| Formula | Symmetry | System | Functional | Volume [Å³/atom] | observed |
|---|---|---|---|---|---|
| GaLu4Ni | No. 44 | non-spin-polarized | r²SCAN | 23 | - |
| HfTiC2 | R-3m | - | GGA-PBE | 11 | - |
| Cl10MnNi4 | No. 12 | - | r2SCAN+U | 22 | - |
| PdUO4 | I4/mmm | - | r2SCAN+rVV10 | 13 | - |
| Se2TlY | No. 140 | - | r²SCAN | 30 | - |
| zinc-blende GaAs | F-43m | -4.5% biaxial strain in the (001) plane | GFN1-xTB (tight binding) | 23 | unstrained GaAs (F-43m): volume = 22.59 Å³/atom (diffraction) |
| AlInSb2 | No. 115 | -0.75% (001) biaxial strain | GGA-PBEsol | 32 | - |
| C2ScW | No. 141 | - | r²SCAN | 11 | - |
| Zr2VAs2 | I4/mmm | - | r2SCAN+rVV10 | 18 | - |
| CaCd2 | No. 194 | - | r²SCAN | 25 | - |
| delafossite silver ferrite | No. 166 | - | GGA-PBE | 13 | volume = 12.39 Å³/atom (diffraction) |
| anti-NiAs-type niobium nitride | - | at p = 8 GPa | RPBE | 11 | NbN (P63/mmc) at ambient pressure: volume = 10.55 Å³/atom (diffraction) |
| Rb2TiMoF6 | Fm-3m | - | GGA-PBE | 16 | - |
| IrSn2 | No. 225 | - | GGA-PBEsol | 21 | volume = 21.22 Å³/atom (diffraction) |
| antiperovskite AlCTi3 | - | - | r²SCAN | 15 | - |
| BeTe | F-43m | +1% uniaxial strain along [111] | GGA-PBEsol | 22 | - |